[r2SCAN] Sc3Pd2 [R-3], Lu substituting for Sc (10-fold site), 1 in 18: unit-cell parameter a = 8.264 Å, unit-cell edge length c = 15.34 Å, avg. dopant–NN distance (10 neighbors) = 3.057 Å, relative change in mean atomic volume = 0.731 %
[HSE06] KInBr₃ [P3̄, #147], Rb-on-K substitution (9-fold site), sublattice concentration 1/8: unit-cell parameter a = 8.704 Å, unit-cell edge length c = 11.05 Å, avg. dopant–NN distance (9 neighbors) = 3.655 Å, relative change in mean atomic volume = 0.841 %
[r2SCAN] LuAgSi [No. 189]: unit-cell parameter a = 6.909 Å, unit-cell edge length c = 4.119 Å, volumetric mass density = 9.096 g cm⁻³, average nearest-neighbor distance = 2.727 Å; vs measured: a = 6.923, c = 4.11 Å
[r2SCAN+D3(BJ)] Pt2Se3Te [P3m1]: unit-cell parameter a = 3.820 Å, unit-cell edge length c = 10.29 Å, volumetric mass density = 9.637 g cm⁻³, average nearest-neighbor distance = 2.559 Å, d_min(Se–first shell) = 2.534 Å, longest Se bond length in the first coordination shell = 2.560 Å
[r2SCAN] L12 CrPt3 [Pm-3m], Nb substituting for Cr, 1 in 8: unit-cell parameter a = 3.907 Å, avg. dopant–NN distance (12 neighbors) = 2.756 Å, relative change in mean atomic volume = 1.014 %
[r2SCAN] Hf2Ti2Al3 [No. 65], Zr_Hf defect, substituted fraction x = 1/8: unit-cell parameter a = 5.254 Å, unit-cell edge length b = 9.094 Å, unit-cell edge length c = 5.162 Å, avg. dopant–NN distance (15 neighbors) = 3.115 Å, relative change in mean atomic volume = 0.284 %
[r2SCAN+D3(BJ)] MoSSe [P3m1], Bi substituting for Se (site 3 of 3), 1 in 12: unit-cell parameter a = 3.240 Å, unit-cell edge length c = 19.16 Å, avg. dopant–NN distance (3 neighbors) = 2.863 Å, relative change in mean atomic volume = 1.365 %
[r2SCAN] InBPSb [No. 160], [0001] axis strained uniaxially by -1%: unit-cell parameter a = 3.937 Å, unit-cell edge length c = 19.48 Å, volumetric mass density = 5.304 g cm⁻³, average nearest-neighbor distance = 2.193 Å, d_min(Sb–first shell) = 2.389 Å, longest Sb bond length in the first coordination shell = 2.389 Å